Calculated properties

orthorhombic ErRb5O4 in Pmmn by r2SCAN+rVV10 (remark: 4f moments left out) → magnetic moment per atom 0.00 μ_B/atom
Ba3Fe2O6 in I4/mmm by r2SCAN+U → magnetic moment per atom 0.00 μ_B/atom
orthorhombic CsSbTeO6 in Imma by r2SCAN → magnetic moment per atom 0.00 μ_B/atom
rhombohedral MnCaF6 in R-3, -4.5% axial strain along [0001] at fixed cross-section by TM → magnetic moment per atom 0.38 μ_B/atom
tetragonal AuBa2O4 in I4/mmm by r2SCAN → magnetic moment per atom 0.00 μ_B/atom
orthorhombic MnTaP in Pnma by r2SCAN → magnetic moment per atom 0.00 μ_B/atom
cubic ZnCuRuV in F-43m by optB88-vdW → magnetic moment per atom 0.17 μ_B/atom
monoclinic Cu2AsF6 in C2/c by r2SCAN+rVV10 → magnetic moment per atom 0.11 μ_B/atom
monoclinic Os2O3F7 in P2_1/c by r2SCAN+rVV10 → magnetic moment per atom 0.12 μ_B/atom
Fe14O19(OH)4·H2O in C2 by r2SCAN+U+rVV10 → magnetic moment per atom 0.00 μ_B/atom
monoclinic SiTe2 in P2_1/c by r2SCAN+rVV10 → magnetic moment per atom 0.00 μ_B/atom
Co(H3PO4)2(H2PO4)2 in P-1 by r2SCAN+U+rVV10 → magnetic moment per atom 0.10 μ_B/atom
trigonal InCeSrBr6 in P-31c by r2SCAN+U → magnetic moment per atom 0.11 μ_B/atom
(NO)(B2F7) in P1 by r2SCAN+rVV10 → magnetic moment per atom 0.00 μ_B/atom
triclinic CuWO4 in P-1 by LDA (remark: in its own antiferromagnetic order) → magnetic moment per atom 0.00 μ_B/atom
cubic Pd3Gd in Pm-3m by revPBE+D3 (remark: in its own antiferromagnetic order) → magnetic moment per atom 0.00 μ_B/atom; vs measured: saturation moment per atom 1.75 μB (cubic AuCu3 type, 1.8 K, isothermal magnetisation)
orthorhombic CuCoBa2N2 in Pmmm by r2SCAN → magnetic moment per atom 0.00 μ_B/atom
MnCdZnO3 in P-3m1, on the lattice of MgCdZnO3 by r2SCAN → magnetic moment per atom 0.83 μ_B/atom
tetragonal MoBaO4 by r2SCAN+rVV10 → magnetic moment per atom 0.00 μ_B/atom
tetragonal PtCaSr2Ba in P4/mmm by r2SCAN → magnetic moment per atom 0.06 μ_B/atom
K2OsBr6 in Fm-3m, -2% uniaxial strain along [111] by r2SCAN → magnetic moment per atom 0.22 μ_B/atom
monoclinic Co2AsO4Cl in P2_1/m by r2SCAN+U → magnetic moment per atom 0.00 μ_B/atom
monoclinic Co2Ca3Si4O14 in C2/c by r2SCAN+U → magnetic moment per atom 0.26 μ_B/atom
Rb3Ca2NbO6 in C2/m by HSEsol → magnetic moment per atom 0.00 μ_B/atom